WMn2B2 (space group P42/mnm, No. 136) (double counting: fixed, kelvin: 600) was studied in PBEsol+DMFT at 600 K with a fixed double counting, paramagnetic, where its paramagnet's gap by DMFT equals 0.0 eV, its mass enhancement by DMFT equals 3.0, its electronic heat capacity coefficient γ by DMFT, per formula unit equals 44.5 mJ/(mol K²), its paramagnet's largest lasting local moment along one axis by DMFT equals 1.4 μB and its largest instantaneous local moment along one axis by DMFT equals 2.37 μB.

Within r2SCAN meta-GGA, L12 Pt3In (space group Pm-3m, No. 221) is found to have a volume of 16.2 Å³/atom. Experimentally, it has a volume of 15.86 Å³/atom (diffraction).

Within an independent-particle absorption spectrum (r²SCAN+rVV10, shifted to HSE06's gap), TaNbO2Cl4 (space group C2, No. 5) is found to have a birefringence at 589 nm of 0.613, a refractive index at 589 nm of 2.40 and a computed height of the onset of absorption above the band gap of 0.33 eV.

Within r2SCAN meta-GGA, a Pt5AuSn2(101) slab (space group I4mm, No. 107) is found to have a surface energy of 1.15 J/m2.

Pa2NiGa4Te2 (space group I4/mmm, No. 139) was studied in r2SCAN meta-GGA, where its density equals 8.98 g/cm³, its cohesive energy equals 4.33 eV/atom and its states at Fermi level equals 0.699 per eV per atom.

Li6Nd3C (space group I4/mmm, No. 139) was studied in r²SCAN+rVV10, where its density equals 3.37 g/cm³ and its states at Fermi level equals 0.646 per eV per atom.

ZrMoSi2 (space group R-3m, No. 166) was studied in r2SCAN meta-GGA, where its elastic constant C13 equals 124.8 GPa, its elastic constant C33 equals 179.1 GPa, its elastic constant C44 equals 98.14 GPa, its Drude plasma energy (mean over directions) equals 3.730 eV, its Drude plasma energy (in the basal plane) equals 4.228 eV and its Drude plasma energy (along c) equals 2.445 eV.

Within r2SCAN meta-GGA, HfTaH4 (space group I41/amd, No. 141) is found to have a magnetic moment of 0.00 μB/atom.

Ba2Ru2B2H (space group P-4m2, No. 115) was studied in DFT (PBEsol), where its magnetic moment equals 0.00 μB/atom.

Within r²SCAN, of the electrons alone, Ag3YCl6 (space group R-3, No. 148) is found to have a refractive index of 1.877 and a birefringence of 0.083.

Within r2SCAN meta-GGA, Rh2Ir7C (space group R3m, No. 160) is found to have a magnetic moment of 0.00 μB/atom.

LiYRhSb (space group F-43m, No. 216) was studied in r2SCAN meta-GGA, where its magnetic moment equals 0.00 μB/atom.

KTiF5 (space group Cmcm, No. 63) was studied in DFT (PBE), where its computed least direct gap equals 4.47 eV.

Within r²SCAN+rVV10, Li2V3F8 (space group R-3m, No. 166) is found to have a largest atomic moment of 2.22 μB, a magnetisation of 0.00 T and a lead of parallel spins over the best other order of -58 meV per magnetic atom.

Tl2ZrF6 (space group Fm-3m) was studied in r²SCAN+rVV10, where its bulk modulus equals 24 GPa.

Ru3Cu (space group P-6m2) was studied in DFT (PBE), where its volume equals 13.6 Å³/atom.

Within r2SCAN meta-GGA, Na3PdH5 (space group P4/mbm) is found to have a volume of 12.1 Å³/atom.

Within MACE-MPA-0 (machine-learned potential), gamma TiAl is found to have a lowest optical phonon at the zone centre (negative if imaginary) of 227.3 cm⁻¹.

Within DFT (PBEsol), TaMo (space group Pm-3m) is found to have a density of 14.10 g/cm³, a mean distance to the nearest neighbour of 2.767 Å, a lattice constant a of 3.195 Å and a mean distance from the Ta site to its 8 nearest neighbours of 2.767 Å.

wurtzite HgS was studied in HSE06 hybrid DFT, where its computed least direct gap equals 0.44 eV, its density equals 7.44 g/cm³ and its energy above competing phases equals -132 meV/atom. In the lab, HgS (P3121) shows a band gap of 2.0 eV (red form). In the lab, HgS (phase not stated) shows a density of 7.73 g/cm³.

Cs3Pd6Te2Se6 (space group Amm2, No. 38) was studied in r2SCAN meta-GGA, where its magnetic moment equals 0.00 μB/atom.

AuCd (space group P6/mmm) was studied in r2SCAN meta-GGA, where its volume equals 22.1 Å³/atom. Experiment gives AuCd (Pm-3m) a volume of 18.30 Å³/atom (diffraction).

CaAl2Se4 (space group I-4, No. 82) was studied in HSE06 hybrid DFT, where its computed band gap equals 4.04 eV.

Within revTPSS, Ga2Sn (space group P63/mmc) is found to have a volume of 20.8 Å³/atom.

Zr2CS MAX phase was studied in r2SCAN meta-GGA, where its density equals 6.08 g/cm³, its cohesive energy equals 6.96 eV/atom and its states at Fermi level equals 0.151 per eV per atom. In experiments on it, the density is 6.2 g/cm³.

Li2Co5F12 (space group P-1) was studied in DFT (PBE), where its largest atomic moment equals 2.54 μB, its magnetisation equals 0.47 T and its lead of parallel spins over the best other order equals -12 meV per magnetic atom.

Within PBE+SOC, purple gold (AuAl2) (biaxially strained by +1.6% in the (110) plane, cell otherwise fixed) is found to have a density of states within about 0.2 eV of the Fermi level of 0.293 states/eV per atom and a mean Fermi velocity of 10.20 10⁵ m/s.

Within HSE (33% exact exchange) defect energies in mass action, a sample of GaSb with 10^19.65 Zn and 10^17.85 Te dopant atoms per cubic centimeter that was grown at 525 °C (anion share 1, hydrogen pressure 10^−1 bar) before annealing at 400 °C is found to have a log10 of the holes per cm³ of 19.64, a log10 of the compensating charge per cm³ of 17.44, a log10 of the solubility per cm³ of 20.49 and a supersaturation of -0.144 eV.

Within r²SCAN+U, BiFeO3 (space group Cc, No. 9) is found to have a density of 7.65 g/cm³ and an energy above competing phases of 7 meV/atom. As measured, BiFeO3 (rhombohedral R3c) has a density of 8.33 g/cm³ (powder, X-ray density, XRD Rietveld).

Ba2CdAs2 (space group Cmc21) was studied in PBE+D3 (remark: doubtful: it includes the strain energy of another functional's geometry), where its formation energy equals -0.94 eV/atom.

K4Cu12Se11 (space group I-42m, No. 121) was studied in r²SCAN+rVV10, where its volume equals 22.7 Å³/atom.

YNi4P2 (space group P42/mnm, No. 136) was studied in r²SCAN, from the optical spectrum, where its plasma energy of the free electrons equals 2.82 eV.